* CrF3 (space group R-3c), F 1s core level: HSE06 binding energy from the valence band top 680.94 eV
* Li2Ti2RhIrGa2 (space group P-4m2): r2SCAN permittivity at 633 nm (ε1) 20, permittivity at 633 nm (ε2) 30
* C2/m In2Ge2O7(010) on P42/mnm GeO2(100): r2SCAN+rVV10 with HSE06 band edges valence offset (film less substrate) 0.43 eV, conduction offset (film less substrate) 0.56 eV
* Aurivillius-phase SrBi2Nb2O9 (space group Cmc2_1), bismuth-on-strontium antisite defect, optimal growth conditions for forming the defect: r2SCAN with HSE06 band edges (remark: further charges may be stable) formation energy with Fermi level at valence band top (charge +1) -2.82 eV
* hexagonal La2O3, aluminum–nitrogen defect pair (Al_{La}–N_{O}): PBE0 (remark: N_O(+4) may not be converged) binding energy (positive if they attract) (Al_La(0) + N_O(+4) → Al_La–N_O(+4)) 1.49 eV
* Sr2MgSb2 (space group Cmc21), electrons: HSE06+SOC Seebeck coefficient at 900 K (doping 1e+18 per cm³) -523 μV/K, Seebeck coefficient at 900 K (doping 1e+19 per cm³) -328 μV/K, Seebeck coefficient at 900 K (doping 1e+20 per cm³) -152 μV/K
* ordered Sn0.625Si0.375 (space group P-4m2): BEEF-vdW density of states within about 0.2 eV of the Fermi level 0.108 states/eV per atom
* In3AlAs4 (space group P-43m): r2SCAN+rVV10 specific heat at 300 K 0.279 J/(g K)
* stannite Cu2ZnGeSe4: HSE06+D3 theoretical least direct gap 1.02 eV [lab value: Cu2ZnGeSe4 (I-4): band gap 1.38 eV (powder, diffuse reflectance)]
* Hf2ON2 (space group P1), hafnium interstitial: r2SCAN with HSE06 band edges (remark: further charges may be stable) transition level above valence band (+1/0) 2.88 eV, transition level below conduction band (+1/0) 0.28 eV, transition level above valence band (0/-2) 3.12 eV, transition level below conduction band (0/-2) 0.05 eV
* SrBiO(BO3) (space group P2_1/c): r2SCAN electron mass (at 18° from the normal to the bc plane) 0.82 m_e, electron mass (along b) 1.1 m_e, electron mass (at 18° from c) 1.6 m_e
* Mg3BeFe8O16 (space group P6_3mc): HSE06 theoretical least direct gap 3.21 eV
* Ge2Te5 (space group C2/m), +3.6% shear strain between [100] and [010]: SevenNet-l3i5 (machine-learned potential) energy relative to the unstrained cell 0.822 meV/atom, shear stress 0.230 GPa
* Bi2(SeO4)(TeO3)2 (space group C2/c): r2SCAN mean on site force constant (Bi) 184 N/m, mean on site force constant (Te) 465 N/m, mean on site force constant (Se) 906 N/m, mean on site force constant (O) 217 N/m
* Ca2Pd4SbAs3 (space group P-4m2): r2SCAN electrons per atom (filled shells, Pd 4d) 9.3, band centre from the Fermi level (filled shells, Pd 4d) -3.43 eV, electrons per atom (filled shells, Sb 5s) 1.7, band centre from the Fermi level (filled shells, Sb 5s) -9.60 eV, electrons per atom (filled shells, Sb 5p) 3.4, band centre from the Fermi level (filled shells, Sb 5p) -3.80 eV
* SrHg2O2Cl2 (space group P2_1/c), lithium dopant on a mercury site, on the 4e position, fractional coordinates 0.4, 0.67, 0.37: r2SCAN with HSE06 band edges zero phonon line (electron capture at charge 0) 1.78 eV, relaxation energy (electron capture at charge 0) 1.10 eV, mean phonon energy (electron capture at charge 0) 27 meV, lower bound on the Huang Rhys factor (electron capture at charge 0) 40.0, classical barrier to nonradiative capture (electron capture at charge 0) 0.11 eV, emission peak if radiative (electron capture at charge 0) 0.68 eV